| crystal | space group | case | method | remark | result | measured |
|---|---|---|---|---|---|---|
| CaSc2O4 (calcium scandate) | Fd-3m, No. 227 | H interstitial, optimal growth conditions for forming the defect | r2SCAN with HSE06 band edges | - | formation energy with Fermi level at valence band top (charge +1) -1.58 eV; formation energy with Fermi level at valence band top (charge -1) 6.30 eV | - |
| Mg7Pd3 | Im-3m, No. 229 | - | PET-OMat-S (machine-learned potential) | - | longitudinal speed of sound in a polycrystal 4.521 km/s; transverse speed of sound in a polycrystal 2.122 km/s; elastic Debye temperature 260.6 K | - |
| Zr0.4Hf0.39Al0.21O1.703N0.128 glass | - | - | r2SCAN+rVV10 | a learned potential made the glass | Cahill-Pohl minimum thermal conductivity at 300 K 1.0 W/(m K); Cahill-Pohl minimum thermal conductivity at high temperature 1.2 W/(m K); longitudinal speed of sound 5.53 km/s; transverse speed of sound 2.78 km/s | - |
| CeCu2Si2 | I4/mmm | - | DFT-HSE06 | - | bulk modulus 109 GPa | bulk modulus = 112 GPa (powder, synchrotron X-ray equation of state in a diamond-anvil cell) |
| CdMgSSe | Pm, No. 6 | - | SCAN+rVV10 | - | volume 25.3 Å³ per atom | - |
| WBe22 | Fd-3m | - | DFT-r2SCAN | - | elastic constant (C11) 340 GPa; elastic constant (C12) 34.9 GPa; elastic constant (C44) 169 GPa | - |
| CNSc4Sn2 | P-3m1, No. 164 | - | DFT-r2SCAN | - | phonon-limited resistivity at 300 K 24.0 μΩ cm | - |
| Al12FeHf3 | P4/mmm, No. 123 | - | DFT-r2SCAN | - | largest spin moment within a sphere 2.07 μB | - |
| IrO6ScY | P-31c, No. 163 | - | DFT-r2SCAN | - | largest spin moment within a sphere 1.13 μB | - |
| Ga4N2PAs | Cm | - | DFT-r2SCAN | - | lattice constant a 13.34 Å; lattice constant b 3.540 Å; lattice constant c 6.163 Å; density 5.311 g/cm³; mean distance to the nearest neighbour 2.078 Å; β of the conventional cell 117.5 ° | - |
| AlGaN (Al fraction 0.1875)/In0.0625Al0.375Ga0.5625N heterojunction on Al0.1875Ga0.8125N(0001) | - | - | HSE06 + SOC | this method failed a lab check: barrier for holes | hole barrier from the first layer into the second 0.0510 eV | - |
| Rh(111) bonded to tungsten carbide-type TaN(10−10) | - | - | r2SCAN+rVV10 | this method failed its lab check | work of separation 2.89 J/m²; work of adhesion (at most twice the metal's surface energy) 2.89 J/m²; contact angle 85 degrees | - |
| F6Li2Pd | P42/mnm, No. 136 | - | DFT-r2SCAN | - | isochoric specific heat at 298 K 0.768 J/(g K) | - |
| CdMgS4Zn2 | P-42m, No. 111 | - | DFT-r2SCAN | - | calculated band gap 2.59 eV | - |
| AlMg2Si | P21/m, No. 11 | - | DFT-r2SCAN | - | unscreened plasma energy of free electrons 4.69 eV; least unscreened plasma energy over polarisations 3.50 eV; lowest plasmon 14.20 eV; sunlight absorbed by an opaque piece 37 %; daylight through a 10 nm film 10 %; width of hyperbolic range 0.00 eV | - |
| C2GeSi | R3m, No. 160 | under an applied pressure of 5 GPa | DFT-r2SCAN | - | lowest optical phonon at the zone centre (negative if imaginary) 169.6 cm⁻¹; mean lattice thermal conductivity at 300 K 213.4 W/(m K); lattice thermal conductivity along the c axis at 300 K 153.3 W/(m K); mean lattice thermal conductivity at 300 K with a single isotope of each element 284.7 W/(m K) | - |
| O6Sc2W | P42/mnm, No. 136 | - | DFT-r2SCAN | - | gap slope with pressure 13.8 meV/GPa; calculated gap slope with log volume -2.76 eV; calculated least direct gap slope with log volume -3.07 eV; hydrostatic bulk modulus 200 GPa | - |
| HfZrO4 (HZO) | P21, No. 4 | substitutional As impurity at the O site, 2a site at (0.43, 0.14, 0.37) | r2SCAN with HSE06 band edges | further charges may be stable | emission width at 300 K (hole capture at charge -1) 0.60 eV | - |
| AlF8KMg2 | C2/m, No. 12 | - | r2SCAN shifted to the HSE06 gap | - | refractive index at 589 nm (nearly perpendicular to the bc plane) 1.35; refractive index at 589 nm (along b) 1.36; refractive index at 589 nm (at 5° from c) 1.36 | - |
| MgNiRhO4 | Imma | - | r2SCAN+U | - | plasma frequency 1.32 eV; rms Fermi velocity 1.27 ×10⁵ m/s; resistivity times mean free path 40.3 ×10⁻¹⁶ Ω m²; lowest plasma frequency 1.21 eV; highest plasma frequency 1.47 eV; resistivity times mean free path along best axis 36.5 ×10⁻¹⁶ Ω m² | - |
| Mg2IrPd | P4/mmm | - | DFT-r2SCAN | - | interband ε2 (3 eV) 8.7; interband ε2 (5 eV) 5.8 | - |
| O6P2Pd | Pmna, No. 53 | neutral Pd vacancy defect, under palladium-rich conditions | DFT-r2SCAN | - | unrelaxed formation energy 4.99 eV; change of net moment 2 μB | - |
| CoAl3 | P42/mnm | - | PET-OMat-S (machine-learned potential) | - | bulk modulus 108 GPa | - |
| Mn3O14P4Zn | P21/c, No. 14 | - | r2SCAN+U | - | bulk over shear modulus 2.21; longitudinal sound speed 6.16 km/s; transverse sound speed 3.27 km/s; mean sound speed 3.65 km/s; Debye temperature 485 K; minimum lattice thermal conductivity 1.4 W/(m K) | - |
| Br6InNaTl2 | R-3, No. 148 | - | DFT-HSE06 | - | calculated band gap 3.31 eV | - |
| MnTaTi | Imma, No. 74 | - | DFT-r2SCAN | - | reflectance (450 nm) 53 %; reflectance (550 nm) 58 %; reflectance (633 nm) 60 %; reflectance (650 nm) 61 % | - |
| Ga3AlPAs3 | P3m1 | - | SevenNet-l3i5 (machine-learned potential) | - | lowest optical phonon at the zone centre (negative if imaginary) 48.16 cm⁻¹ | - |
| LaAu2 | P6/mmm | - | DFT-r2SCAN | - | absorption of a small sphere in water (400 to 700 nm) 33 μm²/μm³; absorption of a small sphere in water (700 to 1350 nm) 4.8 μm²/μm³ | - |
| VBr3 (vanadium(III) bromide) | C2/c, No. 15 | - | r2SCAN+U+rVV10 shifted to the HSE06 gap | - | refractive index at 589 nm (at 26° from a) 2.11; refractive index at 589 nm (along b) 2.17; refractive index at 589 nm (at 27° from c) 2.36 | - |
| Bi2Cs2Pd(010) | Cmcm, No. 63 | 15.1 Å thin film | r2SCAN+D3(BJ) | - | surface ionization energy 2.38 eV | - |
| RbTlSe | R3m | - | DFT-PBEsol | - | electron effective mass 0.56 electron masses | - |
| Cs3Ho2S6Y | C2/m, No. 12 | - | r2SCAN+rVV10 | - | electron effective mass 0.47 electron masses | - |